First-principles data

Within r²SCAN, Sc₄NiCu₂Al in R-3m (remark: metallic, and in good metals electrons carry most of the heat) is found to have a ratio of bulk to shear moduli (K/G) of 2.32, a v_l of 5.64 km s⁻¹, a transverse sound velocity of 2.95 km s⁻¹, a Debye sound velocity v_D of 3.30 km s⁻¹, a Θ_D of 381 K and a κ_L,min of 0.96 W/(m K).
Within r²SCAN, melt-quenched amorphous Fe–Ni–B (71 at.% Fe, 16 at.% Ni and 13 at.% B) (remark: a learned potential made the glass) is found to have a mass per unit volume of 7.650 g/cm³, an average number of nearest neighbors per atom of 12.23, an average nearest-neighbor bond length of 2.495 Å and a formation energy of 0.045 eV per atom.
ordered Ga₀.₈Al₀.₂P₀.₈As₀.₂ in Imm2 (-1.6% isotropic strain within the (010) plane) was studied in r²SCAN, where its volume per atom equals 20.3 Å^3/atom.
wurtzite zinc sulfide in P6₃mc was studied in full matrix elements in PBEsol, on HSE06's bands, where its electron mobility calculated with full electron–phonon matrix elements equals 440 cm²/Vs.
Within r²SCAN, AgZn₂AlSe₄ in I-42m (remark: without LO-TO splitting) is found to have a highest-frequency Γ mode without LO–TO splitting of 361 1/cm.
Within r²SCAN, Ca2CoNi3As4 in P-4m2 is found to have an unsigned quadrupole coupling constant (QCC) of Co of 47.6 MHz and a highest Co NQR frequency of 10.2 MHz.
Within r²SCAN, Na₂MnInSe₄ in P2/m is found to have an unsigned quadrupole coupling constant (QCC) of In of 31.1 MHz and a highest In NQR frequency of 5.17 MHz.
Within GGA-PBEsol, Ta₃Nb₃CN₂ in P3m1 is found to have a density of states within about 0.2 eV of the Fermi energy of 0.399 states/eV per atom, a shear modulus (VRH average) of 131.9 GPa, an isotropic Young's modulus in the Voigt–Reuss–Hill (VRH) scheme of 339.2 GPa, a C11 of 457.5 GPa, a C12 of 138.4 GPa and a C13 of 181.5 GPa.
LiSrPuBr6 in P-31c was studied in r2SCAN+rVV10, where its ΔE_hull equals 42 meV per atom, its atomisation energy per atom equals 3.81 eV per atom, its crystal density equals 4.68 g/cm³ and its E_form (SOC) equals -2.002 eV per atom.
CsKAuH₃ in P6₃/mmc was studied in r²SCAN, where its CBM effective mass equals 0.70 m_e.
Within r2SCAN+D3(BJ), SiO₂ (silica) in Pna2₁ is found to have a theoretical E_gap of 6.43 eV. In the lab, SiO2 (hexagonal, P3121) shows a band gap of 8.9 eV (direct).
the Ge/GaAs heterojunction, strained to GaAs (110) was studied in HSE06+SOC (remark: this method failed a lab check: barrier for electrons), where its conduction band step from Ge to GaAs equals 0.0106 eV. As measured, the interface of Ge with GaAs has a conduction band offset of 0.27 eV (GaAs's edge is the higher).
Within r²SCAN, Sc₃CuN in Imma is found to have a Cu-site V_zz of -2.80 ×10²¹ V/m², a η of the EFG at Cu of 0.17, an unsigned quadrupole coupling constant (QCC) of Cu of 14.9 MHz, a highest Cu NQR frequency of 7.49 MHz, a N-site V_zz of -0.21 ×10²¹ V/m² and a η of the EFG at N of 0.66.
substitutional As on the Ge site at the NiGe(101)/Ge(111) interface (sheet concentration of 1.79×10¹⁴ atoms/cm²) was studied in HSE (remark: a lone dopant may differ; an idealized interface; the same calculation in r2SCAN failed its lab check), where its energy on the substitutional site in the interior of Ge relative to the main interface site equals 1.37 eV, its E_rel (substitutional, Ge atomic layer 3, main interface site = 0) equals 1.07 eV, its energy with respect to the main interfacial site when replacing germanium in the first atomic layer of NiGe equals 0.00 eV and its substitutional impurity energy on the germanium site in the bulk region of NiGe, referenced to the principal interface site equals 0.64 eV.
AgSeS2O8 in C2/m was studied in r2SCAN+rVV10, where its valence-band separation E_v1 − E_v2 within the VBM spin channel equals 0.03 eV.
Mn15GeO4F24 in Cm was studied in r2SCAN+U, where its crystal density equals 4.39 g/cm³.
Sc2VAuN in P4/mmm was studied in r²SCAN, where its mean net atomic charge of Sc from Bader analysis equals 1.65 e, its mean net atomic charge of V from Bader analysis equals 0.97 e, its mean net atomic charge of Au from Bader analysis equals -2.32 e and its mean net atomic charge of N from Bader analysis equals -1.94 e.
Within r2SCAN+SOC, Nb2Mn3Sn in P63/mmc is found to have an orbital moment μ_L of Nb for spins parallel to the c axis of -0.004 μ_B.
Within DD-r2SCANH with spin-orbit coupling, SnBrF in Pna2₁ is found to have a theoretical E_gap of 4.79 eV.
V4Ru5Si in P4/mmm was studied in r²SCAN, where its wavelength of the reflectance dip equals 730 nm and its reflectance at the dip equals 56 %.
Within r²SCAN, an AuGa₂(110) slab in Fm-3m (AuGa₂ termination above AuGa₂) is found to have a direction-averaged surface stress (tensile positive) of 1.9 N/m.
Within r²SCAN, Mg2Mn12As7 in Pm is found to have a total magnetic moment per atom of 0.00 Bohr magnetons per atom.
Within r2SCAN+U, CrRh₃O₆ in P2₁/c is found to have a crystal density of 7.47 g/cm³ and a decomposition energy ΔE_d (compound minus competing phases) of 3 meV per atom.
CrMn₂SbN in P4/mmm was studied in r²SCAN, where its total magnetic moment per atom equals 0.00 Bohr magnetons per atom.
Within r²SCAN, Mg₂Ag₆Sn in C2/m is found to have a real part of the dielectric function at 633 nm of -15 and an imaginary part of the dielectric constant at a wavelength of 633 nm of 20.
SrSO₄ (strontium sulfate) in I4₁/a (ion: Mn2+, site: Sr) was studied in a hybrid's calculation of manganese's light (HSE06 ΔSCF on r2SCAN+U's structure, scaled to measurement), where its E_em(Mn²⁺) equals 2.36 eV.
Within r2SCAN with HSE06's shift, glassy Sn–Ge–Se (13 at.% Sn, 49 at.% Ge and 38 at.% Se) (remark: a learned potential made the glass) is found to have a real part of the refractive index at 1550 nm of 4.321.
The Hᵢ defect in IrP₂ (iridium diphosphide) in P2₁/c (growth conditions most conducive to defect formation) was studied in r2SCAN with HSE06 band edges (remark: further charges may be stable), where its midgap formation energy equals 1.80 eV.
The K_Ba defect in Ba₃Te₂O₉ in P6₃/mmc (4f position, fractional coordinates 1/3, 2/3, 0.56, growth conditions that best promote this defect) was studied in r2SCAN with HSE06 band edges (remark: further charges may be stable), where its midgap formation energy equals 0.40 eV.
Within r²SCAN, TiV5Mo4 in P4/mmm is found to have a volume per atom of 14.5 Å^3/atom.
YGaAl in Pnma was studied in r²SCAN, where its real part of the dielectric function at 633 nm equals 4.7 and its imaginary part of the dielectric constant at a wavelength of 633 nm equals 23.
Within r2SCAN+rVV10 with HSE06 band edges, monolayer ZrSe2 on Au(100) (remark: this method failed a lab check: a barrier's change between two contacts, against spectra) is found to have a Schottky barrier height for electrons of 0.284 eV and a Schottky barrier height for holes of 0.759 eV.